* Hf4C2SiGe (space group P-6m2): rMS-RPBEl calculated band gap 0.00 eV
* FePd3Pt2 (space group Cmmm): r2SCAN + SOC magnetic anisotropy constant 1.01 MJ/m³, magnetic anisotropy energy 0.56 meV per magnetic atom, magnetic anisotropy field 3.8 T, magnetic hardness parameter 1.70, bound on the energy product 88 kJ/m³, spin magnetisation 0.66 T
* CsCl-type RuTa: r2SCAN meta-GGA largest atomic moment 0.51 μB, magnetisation 0.20 T, size of the spin polarisation at Fermi level 59 %, lead of parallel spins over the best other order 4.6 meV per magnetic atom
* 1T-TaS2/single-layer SnS2 junction: r2SCAN+rVV10 unrelaxed work of separation 0.243 J/m², spacing 3.302 Å, work function of the contact 5.189 eV, change of vacuum level on adding the sheet 0.091 eV
* AlScCl6 (space group R3), neutral Al_Sc, 32-atom supercell, referenced to the pure elements: rev-vdW-DF2 formation energy 2.35 eV
* IrRu4V5 (space group P4/mmm): r2SCAN meta-GGA mean field temperature 273 K, Curie Weiss temperature 171 K, magnon bandwidth 415 meV
* K2ReH9 (potassium nonahydridorhenate(VII)) (space group P-62m): rev-vdW-DF2 lattice constant a 9.433 Å, lattice constant c 5.478 Å; vs experimental value: a = 9.585, c = 5.532 Å (powder, synchrotron X-ray diffraction)
* KMgN2H3 (space group Pnma), holes: HSE06 + SOC Seebeck coefficient at 300 K (doping 1e+18 per cm³) 691 μV/K, Seebeck coefficient at 300 K (doping 1e+19 per cm³) 492 μV/K, Seebeck coefficient at 300 K (doping 1e+20 per cm³) 293 μV/K, Seebeck coefficient at 300 K (doping 1e+21 per cm³) 85 μV/K
* Ga3MnCa3Ge2 (space group P-62m): DFT (PBEsol) volume 19.7 Å³/atom
* WCrIn2O8 (space group Cmmm): r2SCAN+U hole mass (along a) 2.2 m_e, hole mass (along c) 2.5 m_e, hole mass (along b) 3.4 m_e
* Ba2GeO4 (barium orthogermanate) (space group P2_1/m): r2SCAN meta-GGA electron density of states mass 0.45 m_e, effective density of conduction states at 300 K 7.5e+18 per cm³, distance to the next conduction band 1.05 eV, hole mass 5.8 m_e, hole density of states mass 8.8 m_e, effective density of valence states at 300 K 6.6e+20 per cm³
* MoB2(10-11) deposited on Cu(100): r2SCAN+rVV10 work of separation 4.09 J/m², shortest distance across 2.00 Å, contact potential 0.500 eV